Formula & Symmetry & System & observed & Method & Remark & Result \\
\hline
Cs4Sn2Te7 & C2/c & - & - & HSE & - & calculated minimum vertical gap between the valence and conduction bands 1.94 eV; calculated E_g^SOC 1.79 eV; calculated lowest direct energy gap with spin–orbit effects 1.79 eV \\
LiNO3 & R-3c & - & refractive index = 1.435 (at 589 nm, along c) & r²SCAN & - & ε_inf 2.56; ε_ionic 4.23; refractive index 1.60; birefringence magnitude 0.265; normal-incidence reflectance below the band gap 0.053; α_e 3.86 Å³ per formula unit \\
Nb14SnV & P4/mmm & - & - & r²SCAN & - & mean atoms-in-molecules (AIM) basin volume for Nb 18.0 Å^3; mean atoms-in-molecules (AIM) basin volume for V 13.9 Å^3; mean atoms-in-molecules (AIM) basin volume for Sn 23.1 Å^3 \\
trinickel phosphide & Pnma & - & Ni3P (I-4): volume = 10.98 Å³/atom (diffraction) & r²SCAN & - & mean atomic volume 10.8 A^3/atom \\
AgS2V & P6_3/mmc & - & - & r²SCAN & With all its spins parallel, the crystal lies 24 meV per spin above this order in r2SCAN, which is far less than in the model. So its spins don't follow the model, and none of these values can be relied on & Néel point 134 K; mean-field ordering temperature 369 K; Curie–Weiss temperature -1180 K; spin wave (SW) bandwidth W_SW 502 meV; maximum spin-wave velocity 210 km s⁻¹; minimum magnon velocity v_min 100 km s⁻¹ \\
Al2NP & R3m & - & - & SevenNet-l3i5 (machine-learned potential) & - & lowest zone-centre optic mode frequency (negative when imaginary) 130.5 cm^-1 \\
Cu3GaIn2Se6 & C2 & point defect Ni_Cu, crystallographic site 4c, frac. coords. [0.17, 0.5, 0.33] & - & r2SCAN with HSE06 band edges & - & number of singly occupied orbitals in the +1 charge state 2; number of singly occupied orbitals in the 0 charge state 1 \\
As2LaPd7 & I4/mmm & - & - & r²SCAN & - & mean net atomic charge of La from Bader analysis 1.50 e; mean net atomic charge of Pd from Bader analysis -0.25 e; mean net atomic charge of As from Bader analysis 0.11 e \\
TiCoZn2 & P21/m & - & - & r²SCAN & - & mean atomic volume 13.5 A^3/atom \\
non-crystalline aluminum yttrium silicon oxide (Y/(Al+Y+Si) = 0.3, Si/(Al+Y+Si) = 0.25) & - & - & - & r2SCAN+rVV10 & a learned potential made the glass; this method failed its lab check; its conductivities tend to be low & harmonic (Allen-Feldman) thermal conductivity at 600 K 1.08 W/(m K) \\
Mg6O8Pd & Fm-3m & - & - & r²SCAN & - & main component V_zz of the EFG tensor at Mg 0.34 ×10²¹ V/m²; magnesium electric field gradient (EFG) asymmetry parameter 0.12; magnitude of the Mg quadrupole coupling constant 1.65 MHz; highest NQR transition frequency for Mg 0.494 MHz; main component V_zz of the EFG tensor at Pd 0.00 ×10²¹ V/m² \\
Al5BiCa5 & P-6m2 & - & - & r²SCAN & - & plasma frequency ω_p 1.17 eV; rms electron group velocity at E_F 3.31 ×10⁵ m/s; ρ_0 × λ 127 ×10⁻¹⁶ Ω m²; minimum plasma frequency 0.80 eV; ħω_p (max) 1.32 eV; product of resistivity and electron mean free path along the most favourable axis 101 ×10⁻¹⁶ Ω m² \\
Se4TiTl4 & P2_1/c & - & - & r2SCAN+rVV10 & - & calculated minimum vertical gap between the valence and conduction bands 2.21 eV; calculated E_g^SOC 2.02 eV \\
CoRhTa4 & F-43m & - & - & r²SCAN & not the ground state; doubtful & Voigt-Reuss-Hill Poisson ratio ν_VRH 0.325; longitudinal sound velocity v_l (polycrystalline) 4.364 km s⁻¹; polycrystalline shear wave velocity 2.224 km s⁻¹; θ_D from elastic constants 288.4 K \\
GaIrMo & I4mm & - & - & r²SCAN & - & mean net atomic charge of Mo from Bader analysis 0.59 e; mean net atomic charge of Ir from Bader analysis -0.88 e; mean net atomic charge of Ga from Bader analysis 0.30 e \\
Cl2GeLa2 & P-3m1 & temperature: 900, bands: hse06, carriers: electrons, doping: 19 & - & perturbation theory (r2SCAN) & - & clamped-ion permittivity ε_∞ used for AMSET transport calculations 9.8 \\
AlCr4Mo & F-43m & uniaxially strained by +0.75% along [110] & - & r²SCAN & - & mean atomic volume 12.7 A^3/atom \\
Ga2Sc5Tl & I4/mcm & - & - & r²SCAN & - & formation enthalpy -0.55 eV atom⁻¹ \\
AgO3Ru & R-3 & - & - & HSE & - & calculated minimum vertical gap between the valence and conduction bands 1.61 eV \\
La2Pd2RhSn3Y & Amm2 & - & - & r²SCAN & - & mean atomic volume 23.0 A^3/atom \\
C9H11FN2O3 & P-1 & - & - & r2SCAN+rVV10 & - & E above hull 223 meV per atom; cohesive energy (E_coh) 4.79 eV atom⁻¹; D_calc 1.60 g/cm^3 \\
AuCNb2 & R3m & - & - & GGA-PBEsol & - & θ_D from elastic constants 344.5 K \\
Ir4NiSi2 & R-3m & (0001) biaxial strain, ε = +4.5% & - & rev-vdW-DF2 & - & density of states within about 0.2 eV of the Fermi energy 0.667 states/eV per atom \\
Cu2F5 & P-1 & - & - & r²SCAN & - & C45 19.4 GPa; C46 -2.8 GPa; C56 -3.0 GPa \\
titanite-type AlCaFO4Si & - & point defect V_Al & - & DD-RSH-CAM & further charges may be stable & E(0/1+) - E_VBM 2.17 eV; E_CBM - E(0/1+) 7.45 eV; E(3-/2-) - E_VBM 4.13 eV; E_CBM - E(3-/2-) 5.49 eV \\
BiCaLi & P-62m & - & - & r2SCAN + spin-orbit coupling & - & valence-band spin splitting 0.00 meV; CB spin splitting 0.00 meV \\
Pd4S & P-421c & - & density = 10.27 g/cm³ (single crystal, 298 K) & r²SCAN & - & D_calc 10.20 g/cm^3; E_hull (compound itself excluded from the hull) -2 meV per atom; cohesive energy (E_coh) 4.09 eV atom⁻¹; DOS at E_F 0.49 per eV per atom \\
rutile platinum(IV) oxide & - & - & - & r²SCAN & - & main component V_zz of the EFG tensor at O -20.9 ×10²¹ V/m²; oxygen electric field gradient (EFG) asymmetry parameter 0.08; magnitude of the O quadrupole coupling constant 12.9 MHz; highest NQR transition frequency for O 3.88 MHz \\
Hf2Mo3Pt & R-3m & - & - & MS-B86bl & - & calculated VBM–CBM gap 0.00 eV \\
In2NpCl4F2 & C2/m & - & - & r2SCAN+rVV10 & - & electron density-of-states effective mass 14 m0; conduction-band effective DOS at 300 K 1.3e+21 cm⁻³; energy distance to the next-lowest conduction band with the same spin orientation 0.00 eV; energy of the opposite-spin conduction band minimum above the CBM 0.39 eV; hole mass 1.9 m0; effective hole mass for density of states calculations 2.2 m0 \\
Al2GaPdSc4 & R-3m & - & - & r²SCAN & - & unscreened plasma energy of the conduction electrons 3.36 eV; smallest principal Drude plasma energy ħω_p 3.07 eV; lowest plasmon energy ħω_pl 13.87 eV; solar-weighted absorptance of an optically thick sample 47 %; visible light transmittance of a 10 nm film 27 %; width of the hyperbolic region 0.00 eV \\
quartz-type BAsO4 & P3121 & - & - & r²SCAN & signs depend on the cell's orientation & SHG coefficient d11 1.92 pm/V \\